Crystal & Symmetry & Method & Resistivity from phonons at 300 K (in the basal plane) [μΩ cm] & Resistivity from phonons at 300 K (along c) [μΩ cm] & Electron-phonon coupling constant λ & Electrons' mean free path at 300 K [nm] & observed \\
\hline
rhombohedral Ni$_3$In$_2$S$_2$ & R$\bar{3}$m, rhombohedral & PBEsol & 27.32 & 51.08 & 0.263 & 6.846 & - \\
AlCu & P-6m2 & r²SCAN & 7.499 & 6.502 & 0.226 & 21.63 & AlCu (C2/m): resistivity 8.7 μΩ cm (295 K), resistivity 11.4 μΩ cm \\